[r²SCAN+D3(BJ)] C₁₂H₄N₄S₃ in Pna2₁, #33, at 4.5 GPa: volume per atom = 10.2 Å³ per atom; vs experiment: C12H4N4S3 (Pna21) at ambient pressure: volume 12.41 Å³/atom (173 K, diffraction)
[GFN1-xTB (tight binding)] Al7 As2 P5 in R3m, #160: volume per atom = 21.5 Å³ per atom
[r²SCAN] Ba2GaNbO6 in P63/mmc, (10-11) surface: surface energy γ = 1.18 J m⁻²
[GGA-PBEsol] Li1 Na1 O4 Te1 in I4̄, #82: min. optical phonon freq. at Γ (imag. as negative) = 135.2 1/cm
[HSE06 + spin-orbit coupling] Cu2 Hf1 Se3 in C2/m, #12: ni at 600 K = 4.9e+14 per cm³, ni at 900 K = 5.6e+16 per cm³
[r²SCAN] lutetium titanate in C2/m, #12, at 600 K: a-axis κph within one 100 nm crystallite = 2.7 W/(m K), intragranular κ_lat along the b axis (grain size 100 nm) = 2.1 W/(m K), c-axis κph within one 100 nm crystallite = 2.2 W/(m K)
[vdW-DF3-opt1] Ru2 W1 Zn1 in Fm3̄m, #225: min. optical phonon freq. at Γ (imag. as negative) = 134.9 1/cm
[GGA-PBEsol] ordered Ba₀.₅Sr₀.₅CdOS in P3m1, #156: elastic tensor component C13 = 44.94 GPa, elastic tensor component C33 = 71.22 GPa, elastic tensor component C44 = 25.32 GPa, Voigt-Reuss-Hill Poisson ratio ν_VRH = 0.329, aggregate compressional wave velocity VP = 4.205 km/s, speed of sound (shear waves, polycrystal) = 2.121 km/s
[r²SCAN+rVV10 with HSE06 band edges] SnSe₂(0001) on a CaF₂(111) substrate: band offset VBM(SnSe₂) − VBM(CaF₂) = 2.99 eV, band offset CBM(SnSe₂) − CBM(CaF₂) = -5.24 eV
[PET-OMAD-S (machine-learned potential)] Cs2 H4 Pd1 in P4₂/mnm, #136, +2.4% uniaxial strain along [001]: total energy per atom referenced to zero strain = 0.624 meV atom⁻¹, uniaxial stress σ (positive in tension) = 0.268 GPa
[r²SCAN+rVV10] Cl18 Gd1 Ta6 in R3̄, #148: average Bader volume of Gd = 16.3 Å3, average Bader volume of Ta = 13.6 Å3, average Bader volume of Cl = 27.4 Å3
[r²SCAN] CsSi in P-43n: energy above the hull (EAH) = 0.0 meV atom⁻¹, E_coh = 2.84 eV atom⁻¹, density ρ = 3.39 g/cm3
[r²SCAN+rVV10] Cs4 Se7 V2 in C2/m, #12: average Bader volume of Cs = 40.1 Å3, average Bader volume of V = 10.9 Å3, average Bader volume of Se = 41.8 Å3
[LDA] S3 Si1 Tl1 in P3̄1m, #162, +1.5% biaxial strain in the (0001) plane: min. optical phonon freq. at Γ (imag. as negative) = 25.56 1/cm
[r²SCAN] F6 Re1 Sn1 in Fm3̄m, #225: occupation n_2p per F atom = 5.6, occupied F 2p band centre relative to the VBM = -5.15 eV
[r²SCAN] Pt1 S7 Sn3 Te1 in R3m, #160, Nb dopant on a Pt site (Nb(Pt)), 1 in 4: substitutional energy = -1.56 eV
[r²SCAN] Cu1 Ni2 Si4 in R3̄m, #166: density ρ = 5.28 g/cm3, E_hull (compound itself excluded from the hull) = 31 meV atom⁻¹, E_coh = 4.83 eV atom⁻¹, DOS(EF) = 0.23 per eV per atom
[PET-OMAD-S (machine-learned potential)] As1 H1 K1 Na1 in P3m1, #156: volume per atom = 23.9 Å³ per atom
[r²SCAN+rVV10 and r²SCAN] chalcopyrite lithium indium telluride: max. thickness-shear k² = 0.3 %, maximum effective transverse piezoelectric coefficient e31,f = 0.07 C/m², maximum energy harvesting figure of merit = 0.05 GPa
[r²SCAN] Bi1 Mg2 O6 V1 in Cmcm, #63: energy above the hull (EAH) = 6 meV atom⁻¹, E_coh = 5.22 eV atom⁻¹, density ρ = 5.07 g/cm3, DFT+SOC formation energy = -2.438 eV atom⁻¹; vs experiment: density 5.093 g/cm³ (single crystal, calculated from X-ray cell, single-crystal X-ray diffraction)
[r²SCAN with HSE06 band edges] K2AgSb3O9 in Pn-3 (remark: only lower bounds): p-type limit of EF − EV = 0.48 eV, n-type doping limit (E_CBM − EF) = 0.87 eV
[r²SCAN] Rh4 Sc4 Y3 in Immm, #71: C44 = 18.3 GPa, C55 = 28.0 GPa, C66 = 39.5 GPa
[HSE06] ordered PbBe₂S₁.₅Se₁.₅ in P3m1, #156: formation energy per atom = -0.68 eV atom⁻¹
[r²SCAN+rVV10 with HSE06 band edges] Fm-3m Ca(111) on P-3m1 Tm2O2S(0001) (remark: this method failed a lab check: a barrier's change between two metals on one substrate; 4f levels left out): n-SBH = 0.40 eV, p-SBH = 3.74 eV
[r²SCAN] Au5 Fe1 in Cmmm, #65: min. optical phonon freq. at Γ (imag. as negative) = 51.04 1/cm
[r²SCAN+rVV10] As1 Cd1 In3 Te4 in P1, #1: density ρ = 5.72 g/cm3, E_hull (compound itself excluded from the hull) = 7 meV atom⁻¹, E_coh = 2.92 eV atom⁻¹
[r²SCAN] Ba2Rh3PtSb4 in P-4m2: DOS(EF) = 0.55 per eV per atom
[r²SCAN] η-Cu₂In (213̄0) surface, top layer a half-occupied layer of Cu, then CuIn: surface energy γ = 0.89 J m⁻²
[rVV10] Se4 Sn1 Te1 in C2/m, #12 (remark: without LO-TO splitting): highest phonon wavenumber at q = 0 (without LO–TO splitting) = 213 1/cm
[EAM (force field)] Fe2 Ni1 Pd3 Pt2 in Amm2, #38, -1.5% uniaxial strain along [010]: volume per atom = 13.4 Å³ per atom
[r²SCAN] Ga1 Mg6 Sn1 in Amm2, #38: plasma frequency = 6.24 eV, rms band velocity at the Fermi level = 9.70 ×10⁵ m/s, electrical resistivity times electron MFP = 13.1 ×10⁻¹⁶ Ω m², plasma frequency along the direction where it is lowest = 5.62 eV, max. plasma freq. = 6.85 eV, resistivity × MFP along the best axis = 11.2 ×10⁻¹⁶ Ω m²
[r²SCAN] Mg2Cd4SSe5 in Pm, Te substituting for Se (site 1 of 5), 1 in 10: substitutional energy = 0.69 eV